## rhombohedral CaO₂Sr [R3̄m, rhombohedral], superlattice with a 2 + 2 repeat
MACE-MPA-0+D3(BJ) (machine-learned potential) results
heat of formation: -3.09 eV atom⁻¹

## tetragonal Se₄VY [I4₁/a, tetragonal]
PBEsol results
remark: without LO-TO splitting
maximum zone-center phonon frequency (no LO-TO splitting): 344 1/cm

## trigonal CaCd₂P₂(0001) grown on monoclinic SrSiO₃(101̄)
r2SCAN+rVV10 with HSE06 band edges results
valence band step from the substrate to the film: 4.01 eV
conduction band step from the substrate to the film: -0.83 eV

## TiO2-II [Pbcn], Ti vacancy
HSE06 results
(+/2+) double donor level above the valence band: 0.18 eV
(+/2+) double donor level below the conduction band: 4.01 eV
(4−/+) transition level above the valence band: 1.59 eV
(4−/+) transition level below the conduction band: 2.60 eV

## orthorhombic La₄P₃Se [Cmmm, orthorhombic]
r2SCAN+rVV10 results
electronic density of states at the Fermi level N(EF): 0.25 per eV per atom

## rhombohedral Au₄InMg₂Y [R3̄m, rhombohedral]
r2SCAN results
Vzz at the In nucleus: 2.38 ×10²¹ V/m²
EFG asymmetry (In): 0.00
In NQCC (absolute value): 44.4 MHz
position of the highest-frequency peak in the indium NQR spectrum: 7.40 MHz

## NiTi4S8 [C2/m]
r2SCAN results
average on-site force constant of Ni: 68 N/m
average on-site force constant of Ti: 136 N/m
average on-site force constant of S: 144 N/m

## monoclinic LiMoO₄Rb [Cc, monoclinic], vacant O site, 4a position with (x, y, z) = (0.12, 0.06, 0.78)
r2SCAN with HSE06 band edges results
no-phonon line energy for electron trapping by the defect in charge state +1: 3.11 eV
reorganisation energy λ for electron capture by a centre of charge +1: 2.52 eV

## orthorhombic Mo₃Nb₂Ta [Cmmm, orthorhombic]
r2SCAN results
density of states N(E) averaged over approximately EF ± 0.2 eV: 0.665 states/eV per atom

## orthorhombic BaLu₂Te₄ [Pnma, orthorhombic]
r2SCAN results
cell volume per atom: 34.5 A^3/atom
observed: volume 33.78 Å³/atom (293 K, diffraction)

## orthorhombic BrCl₂Ti [Amm2, orthorhombic]
r2SCAN+U+rVV10 results
cell volume per atom: 26.2 A^3/atom

## Mg2ScGe [P4/mmm]
PET-OMat-S (machine-learned potential) results
lowest zone-center optical phonon frequency (negative if imaginary): 136.7 1/cm

## monoclinic N₃Nb₂Sc₄Sn₃ [C2/c, monoclinic]
r2SCAN results
orbital-resolved DOS at EF for Sc 3d (eV⁻¹ per Sc atom): 0.42
orbital-resolved DOS at EF for Nb 4d (eV⁻¹ per Nb atom): 0.81
orbital-resolved DOS at EF for Sn 5s (eV⁻¹ per Sn atom): 0.023
orbital-resolved DOS at EF for Sn 5p (eV⁻¹ per Sn atom): 0.22
orbital-resolved DOS at EF for N 2p (eV⁻¹ per N atom): 0.074

## wolframite NiO₄W
r2SCAN results
volumetric elastic modulus: 175 GPa
shear modulus: 75 GPa
elastic modulus: 196 GPa
observed: bulk modulus 137 GPa (monoclinic wolframite, powder, high-pressure synchrotron XRD)

## tetragonal O₈SrTe₃ [P4₂/m, tetragonal], (120) facet
r2SCAN+rVV10 results
remark: may be polar
surface energy: 1.04 J/m2

## tetragonal Al₄Fe₅Si [P4/mmm, tetragonal], (101) facet, 8.3 Å thick layer
r2SCAN results
remark: doubtful: the run may have ended in a false, metastable or unconverged electronic or spin state
total magnetic moment per atom: 0.58 μ_B/atom

## tetragonal CoLa₂MgY [P4/mmm, tetragonal]
r2SCAN results
first-neighbor distance r(La–Co): 2.60 Å
first-neighbor distance r(Y–Co): 2.80 Å
first-neighbor distance r(Y–Mg): 3.67 Å

## orthorhombic CSbSnY₄ [Cmcm, orthorhombic]
r2SCAN results
heat of formation: -0.91 eV atom⁻¹

## Na2TlAgF6 [R3]
r2SCAN results
distance to the convex hull: 24 meV/atom
cohesive energy of the solid: 3.47 eV atom⁻¹
density: 5.25 g/cm^3
ΔHf (incl. SOC): -2.219 eV atom⁻¹

## Mg3BiN [Pm-3m], interstitial Bi
r2SCAN with HSE06 band edges results
remark: further charges may be stable
(+/3+) transition level above the valence band: 0.31 eV
(+/3+) transition level below the conduction band: 0.96 eV

## AlVAsO6 [P42nm], at 300 K
r2SCAN+U results
phonon frequency at which cumulative κ_lat reaches 50% of the total: 110 1/cm
phonon frequency at which cumulative κ_lat reaches 90% of the total: 293 1/cm

## monoclinic Co₇FeNi₄ [Cm, monoclinic], Cu on the Ni site (next to 3 Co, 2 Fe and 7 Ni), 1 of 12 replaced
LDA results
density of states N(E) averaged over approximately EF ± 0.4 eV: 1.218 states/eV per atom
spin polarization near the Fermi level: -45.50 %
M_tot per cell: 47.32 μB
highest spin moment of any atom: 2.473 μB

## tetragonal AgIn₂Rh [P4/mmm, tetragonal]
r2SCAN results
heat of formation: -0.22 eV atom⁻¹

## DyNiSb2 [P4/nmm]
r2SCAN results
absorption cross section per particle volume (C_abs/V) for a small sphere immersed in water, 400 to 700 nm: 18 μm²/μm³
absorption cross section per particle volume (C_abs/V) for a small sphere immersed in water, 700 to 1350 nm: 6.1 μm²/μm³

## TlAs2O6 [P-31m]
r2SCAN results
⟨q_Bader⟩(Tl): 1.34 e
⟨q_Bader⟩(As): 2.87 e
⟨q_Bader⟩(O): -1.18 e

## orthorhombic Au₃La₂Sn [Pmm2, orthorhombic]
r2SCAN results
imaginary part of the interband dielectric function at 0.5 eV: 66
imaginary part of the interband dielectric function at 0.75 eV: 41
imaginary part of the interband dielectric function at 1 eV: 28
imaginary part of the interband dielectric function at 1.25 eV: 23
imaginary part of the interband dielectric function at 1.5 eV: 18
imaginary part of the interband dielectric function at 2 eV: 15

## tetragonal Ba₂Cu₃NdO₆ [P4/mmm, tetragonal]
r2SCAN results
shear modulus: 46.1 GPa
elastic modulus: 120 GPa
Poisson's ratio (μ): 0.31
density: 6.49 g/cm^3
hydrostatic bulk modulus: 97.7 GPa
A^U: 1.3

## rhombohedral CaGa₂Sb₂ [R3̄m, rhombohedral]
r2SCAN+rVV10 results
closest Ga–Ga contact distance: 2.43 Å
first-neighbor distance r(Ga–Sb): 2.69 Å
first-neighbor distance r(Ca–Sb): 3.21 Å

## trigonal AlAs₂In [P3m1, trigonal], -3% biaxial strain parallel to (112̄0), zero out-of-plane strain
PET-OMAD-S (machine-learned potential) results
lowest zone-center optical phonon frequency (negative if imaginary): 38.48 1/cm

## alpha-NbPd₃, biaxially strained by -0.5% in the (110) plane
r2SCAN results
density of states N(E) averaged over approximately EF ± 0.2 eV: 0.450 states/eV per atom
mean Fermi speed: 4.762 10⁵ m/s
strain energy per atom: 0.919 meV/atom
average in-plane stress (tensile positive): -1.954 GPa

## henmilite (B₂Ca₂CuH₁₂O₁₂) [P1̄, triclinic]
r2SCAN+U results
Cu NQCC (absolute value): 37.3 MHz
position of the highest-frequency peak in the copper NQR spectrum: 18.7 MHz
Vzz at the B nucleus: -0.121 ×10²¹ V/m²
EFG asymmetry (B): 0.91
B NQCC (absolute value): 0.119 MHz
position of the highest-frequency peak in the boron NQR spectrum: 0.067 MHz

## monoclinic CdSe₃Zn₂ [Cc, monoclinic]
r2SCAN+rVV10 results
density: 5.48 g/cm^3
ΔE vs. competing phases: 7 meV/atom
cohesive energy of the solid: 2.92 eV atom⁻¹